Computed values

Pb2Mn3Ge2O12 (space group R-3) by r2SCAN+rVV10 => computed bandgap energy 0.00 eV
cubic perovskite CsHgF3 (space group Pm-3m) by optB88-vdW => computed bandgap energy 0.68 eV
cubic ZnSe by HSE06 => computed bandgap energy 2.50 eV; vs measured: band gap = 2.58 eV (298 K, direct)
PbClF (space group P42/mmc) by HSE06 => computed bandgap energy 4.08 eV; vs measured: PbClF (P4/nmm): band gap = 5.2 eV (single crystal, reflection spectroscopy)
Ba3CaTi4O12 (space group P4mm) by HSE06 => computed bandgap energy 3.42 eV
2H-GaP by GGA-PBE => computed bandgap energy 1.27 eV; vs measured: GaP (P63mc): band gap = 2.19 eV (nanostructure, film, 10 K, photoluminescence excitation)
KAlSiTe4 (space group I222) by DD-r2SCANH with spin-orbit coupling => computed bandgap energy 2.02 eV
K2NiSb2 (space group Cmcm) by HSE06 with spin-orbit coupling => computed bandgap energy 1.12 eV
ZnTaF7 (space group Imma) by r²SCAN => computed bandgap energy 4.88 eV
Cs3HgBr5 (space group I4/mcm) by r2SCAN+rVV10 => computed bandgap energy 2.77 eV
TiOBr2 (space group C2/m) by DD-r2SCANH with spin-orbit coupling => computed bandgap energy 2.91 eV
RbCuGe2S5 (space group P2221) by HSE06 => computed bandgap energy 2.58 eV
Co3NiSi8 (space group C2/m), +1.5% biaxial strain parallel to (100) by GGA-PBEsol => computed bandgap energy 0.00 eV
NiBe7B2 (space group I4/mmm) by r²SCAN => computed bandgap energy 0.00 eV
AuScCl4 (space group C2/m), at a pressure of 3 GPa by GGA-PBE => computed bandgap energy 0.77 eV
AlBP2 (space group P-4m2), +2% uniaxial strain along [100], other dimensions held by PBE+D3 => computed bandgap energy 0.60 eV
Na2CdGeO4 (space group I-42m) by r2SCANh => computed bandgap energy 3.31 eV
B2NP (space group P3m1), +0.75% biaxial strain in the (0001) plane by PBE0 => computed bandgap energy 2.01 eV
LiBaPb2MgF9 (space group Cm) by HSE06 => computed bandgap energy 5.98 eV
SrTiO3 (space group Amm2), constrained to the BaTiO3 lattice by GW (G0W0@PBE) => computed bandgap energy 4.28 eV; vs measured: unstrained SrTiO3 (Pm-3m): band gap = 3.2 eV (298 K)
MnGa2 (space group P4/mmm) by GGA-PBE => computed bandgap energy 0.00 eV
K2Th2P3F (space group R-3m) by GW (G0W0@r2SCAN) => computed bandgap energy 1.68 eV
cubic ZnTe, at a pressure of 0.5 GPa by GW (G0W0@PBE) => computed bandgap energy 2.33 eV; vs measured: ZnTe (cubic, F-43m) at ambient pressure: band gap = 2.26 eV (300 K)
LaCd2SbO6 (space group P42/n) by DD-r2SCANH with spin-orbit coupling => computed bandgap energy 3.85 eV